DFT results

As measured, RuS2 (Pa-3) has a heat capacity of 60.81 J/(mol K) (powder, 298.15 K, adiabatic calorimetry) and a standard entropy of 48 J/(mol K) (cubic, 298 K). According to PET-OMAD-S (machine-learned potential), pyrite-type RuS2 has a softest optical mode frequency at q = 0 (negative if unstable) of 170.7 cm⁻¹, a directionally averaged linear coefficient of thermal expansion (CTE) at 300 K of 6.721 ppm/°C, a Grüneisen parameter at 300 K of 1.472, a constant-pressure heat capacity at 300 K of 63.18 J/(mol K) and an absolute entropy at 298.15 K of 58.05 J/(mol K).
According to PET-OMAD-S (machine-learned potential), LiIrGa2 [Fm-3m] (at a pressure of 6 GPa) has a softest optical mode frequency at q = 0 (negative if unstable) of 164.9 cm⁻¹, a directionally averaged linear coefficient of thermal expansion (CTE) at 300 K of 11.29 ppm/°C, a Grüneisen parameter at 300 K of 1.844, a constant-pressure heat capacity at 300 K of 91.88 J/(mol K) and an absolute entropy at 298.15 K of 123.88 J/(mol K).
Experimentally, TaHfC2 (alloy, Fm-3m) has a linear thermal expansion coefficient of 7.41 10⁻⁶/K (95.7% dense, 298 to 2273 K). According to PET-OMAD-S (machine-learned potential), TaHfC2 [R-3m] has a softest optical mode frequency at q = 0 (negative if unstable) of 124.7 cm⁻¹, a directionally averaged linear coefficient of thermal expansion (CTE) at 300 K of 5.525 ppm/°C, an in-plane (⊥ c) coefficient of linear thermal expansion at 300 K of 6.523 ppm/°C, a linear thermal expansion coefficient parallel to the c axis at 300 K of 3.529 ppm/°C, a Grüneisen parameter at 300 K of 1.664 and a constant-pressure heat capacity at 300 K of 74.64 J/(mol K).
At the PET-OMAD-S (machine-learned potential) level, SnCdSe2 [R-3m] shows a softest optical mode frequency at q = 0 (negative if unstable) of 71.97 cm⁻¹, a directionally averaged linear coefficient of thermal expansion (CTE) at 300 K of 20.75 ppm/°C, a Grüneisen parameter at 300 K of 2.217, a constant-pressure heat capacity at 300 K of 101.92 J/(mol K) and an absolute entropy at 298.15 K of 186.20 J/(mol K).
According to GGA-PBEsol, B3As2Sb [I-4m2] has a softest optical mode frequency at q = 0 (negative if unstable) of 132.2 cm⁻¹, a directionally averaged linear coefficient of thermal expansion (CTE) at 300 K of 4.317 ppm/°C, an in-plane (⊥ c) coefficient of linear thermal expansion at 300 K of 4.249 ppm/°C, a linear thermal expansion coefficient parallel to the c axis at 300 K of 4.454 ppm/°C, a Grüneisen parameter at 300 K of 0.832 and a constant-pressure heat capacity at 300 K of 107.04 J/(mol K).
At the GGA-PBEsol level, InAl3As4 [P-43m] shows a softest optical mode frequency at q = 0 (negative if unstable) of 66.29 cm⁻¹, a directionally averaged linear coefficient of thermal expansion (CTE) at 300 K of 4.269 ppm/°C, a Grüneisen parameter at 300 K of 0.560, a constant-pressure heat capacity at 300 K of 180.80 J/(mol K) and an absolute entropy at 298.15 K of 243.84 J/(mol K).
When KZnF3 (Pm-3m) is measured, the linear thermal expansion coefficient is 15 10⁻⁶/K (295 K, X-ray diffraction). At the GGA-PBEsol level, perovskite KZnF3 [Pm-3m] shows a softest optical mode frequency at q = 0 (negative if unstable) of 120.2 cm⁻¹, a directionally averaged linear coefficient of thermal expansion (CTE) at 300 K of 14.63 ppm/°C, a Grüneisen parameter at 300 K of 1.262, a constant-pressure heat capacity at 300 K of 114.80 J/(mol K) and an absolute entropy at 298.15 K of 151.15 J/(mol K).
According to GGA-PBEsol, InAl2As3 [P3m1] has a softest optical mode frequency at q = 0 (negative if unstable) of 46.48 cm⁻¹, a directionally averaged linear coefficient of thermal expansion (CTE) at 300 K of 3.915 ppm/°C, an in-plane (⊥ c) coefficient of linear thermal expansion at 300 K of 3.752 ppm/°C, a linear thermal expansion coefficient parallel to the c axis at 300 K of 4.239 ppm/°C, a Grüneisen parameter at 300 K of 0.504 and a constant-pressure heat capacity at 300 K of 136.56 J/(mol K).
At the GGA-PBEsol level, NbWMo2 [Fm-3m] shows a softest optical mode frequency at q = 0 (negative if unstable) of 188.2 cm⁻¹, a directionally averaged linear coefficient of thermal expansion (CTE) at 300 K of 4.776 ppm/°C, a Grüneisen parameter at 300 K of 1.572, a constant-pressure heat capacity at 300 K of 94.52 J/(mol K) and an absolute entropy at 298.15 K of 116.00 J/(mol K).
When InN (P63mc) is measured, the linear thermal expansion coefficient is 3.8 10⁻⁶/K (wurtzite, 298 K), the linear thermal expansion coefficient is 3.9 10⁻⁶/K (in the basal plane, 300 K), the linear thermal expansion coefficient is 2.9 10⁻⁶/K (along c, 295 K) and the heat capacity is 41.2 J/(mol K) (wurtzite, 300 K). At the GGA-PBEsol level, InN shows a softest optical mode frequency at q = 0 (negative if unstable) of 83.71 cm⁻¹, a directionally averaged linear coefficient of thermal expansion (CTE) at 300 K of 3.817 ppm/°C, an in-plane (⊥ c) coefficient of linear thermal expansion at 300 K of 3.908 ppm/°C, a linear thermal expansion coefficient parallel to the c axis at 300 K of 3.634 ppm/°C, a Grüneisen parameter at 300 K of 0.735 and a constant-pressure heat capacity at 300 K of 39.32 J/(mol K).
Experiment gives AlN (P63mc) at ambient pressure a linear thermal expansion coefficient of 4.2 10⁻⁶/K (along c, 293 to 1073 K). Experiment gives AlN (hexagonal, P63mc) at ambient pressure a linear thermal expansion coefficient of 4.6 10⁻⁶/K and a linear thermal expansion coefficient of 5.27 10⁻⁶/K (in the basal plane, 293 to 1073 K). Experiment gives AlN (wurtzite, P63mc) at ambient pressure a heat capacity of 30.6 J/(mol K) (300 K). At the DFT-LDA level, AlN (at a pressure of 20 GPa) shows a softest optical mode frequency at q = 0 (negative if unstable) of 236.7 cm⁻¹, a directionally averaged linear coefficient of thermal expansion (CTE) at 300 K of 1.457 ppm/°C, an in-plane (⊥ c) coefficient of linear thermal expansion at 300 K of 1.879 ppm/°C, a linear thermal expansion coefficient parallel to the c axis at 300 K of 0.613 ppm/°C, a Grüneisen parameter at 300 K of 0.510 and a constant-pressure heat capacity at 300 K of 27.76 J/(mol K).
At the PET-OMAD-S (machine-learned potential) level, TaW2 [Fmmm] shows a softest optical mode frequency at q = 0 (negative if unstable) of 107.2 cm⁻¹, a directionally averaged linear coefficient of thermal expansion (CTE) at 300 K of 5.072 ppm/°C, a Grüneisen parameter at 300 K of 1.578, a constant-pressure heat capacity at 300 K of 72.12 J/(mol K) and an absolute entropy at 298.15 K of 104.37 J/(mol K).